Gd5Pb3 (P63/mcm, Z = 2, powder diffraction) | experimental | cell volume 475.5 Å³
CrAl2S4 (spinel, Fd-3m, 56 atoms per cell) | experimental | cell volume 974.4 Å³
Ba2MgReO6 (Fm-3m, Z = 4, 295 K, powder X-ray diffraction) | experimental | cell volume 528.5 Å³
Cr2S3 (α (hP20), P-31c, 20 atoms per cell) | experimental | cell volume 341.9 Å³
MgSiO3 (akimotoite (ilmenite type), R-3, hexagonal axes, 30 atoms per cell, 298 K, after decompression from high-pressure run) | experimental | cell volume 263.6 Å³
K2BiPWO8 (Ibca, 104 atoms per cell, 293 K, diffraction) | experimental | cell volume 1730 Å³
GeTe (R3m, hexagonal axes, 6 atoms per cell, 300 K, diffraction) | experimental | cell volume 161.2 Å³
HoTeClO3 (Pnma, 24 atoms per cell, diffraction) | experimental | cell volume 460.4 Å³
TaSnS2 (P63/mmc, 8 atoms per cell, powder X-ray diffraction) | experimental | cell volume 165.1 Å³
NaInGe2O6 (C2/c, 40 atoms per cell, 293 K, diffraction) | experimental | cell volume 501.6 Å³
Cs2KGdCl6 (elpasolite (cubic K2NaAlF6 type), Fm-3m, 40 atoms per cell, powder X-ray diffraction) | experimental | cell volume 1391 Å³
Fe5B2P (tetragonal, I4/mcm, 32 atoms per cell) | experimental | cell volume 312.1 Å³
C11H7O3Re (P-1, 44 atoms per cell, 150 K, diffraction) | experimental | cell volume 505.4 Å³
BaTiO3 (P4mm, Z = 1, diffraction) | experimental | cell volume 64.28 Å³
Li4NpO5 (I4/m, Z = 2, 298 K, powder X-ray diffraction) | experimental | cell volume 198.1 Å³
MoS2 (2H hexagonal, P63/mmc, Z = 2) | experimental | cell volume 107.2 Å³
Cs3Fe2F9 (P-62c, 28 atoms per cell, diffraction) | experimental | cell volume 516.7 Å³
LuB4Rh4 (Ccce, Z = 12, diffraction) | experimental | cell volume 1227 Å³
CaCu3Ru4O12 (Im-3, Z = 2, diffraction) | experimental | cell volume 409.8 Å³
Gd (hcp, P63/mmc, 2 atoms per cell, 293 K) | experimental | cell volume 65.69 Å³
Rb2Mn2S3O12 (P213, Z = 4, 294 K, diffraction) | experimental | cell volume 1066 Å³
BaRuO3 (P63/mmc, 30 atoms per cell, diffraction) | experimental | cell volume 397.1 Å³
AuClO (R-3, hexagonal axes, Z = 18, diffraction) | experimental | cell volume 1025 Å³
PTeCl9 (Ima2, 88 atoms per cell, diffraction) | experimental | cell volume 2521 Å³
La (β (fcc), Fm-3m, 4 atoms per cell, X-ray diffraction) | experimental | cell volume 148.4 Å³
CO2 (Pa-3, 12 atoms per cell, diffraction) | experimental | cell volume 177.5 Å³
RbAlF4 (P4/mbm, Z = 2, diffraction) | experimental | cell volume 165 Å³
SmOI (PbFCl type, P4/nmm, Z = 2) | experimental | cell volume 148.5 Å³
LaCoO3 (C2/c, 20 atoms per cell, diffraction) | experimental | cell volume 222.2 Å³
RbBr (Fm-3m, 8 atoms per cell) | experimental | cell volume 322.8 Å³
RbAlF4 (Pmmn, Z = 4, diffraction) | experimental | cell volume 327.1 Å³
BaSn (Cmcm, 8 atoms per cell, diffraction) | experimental | cell volume 308.3 Å³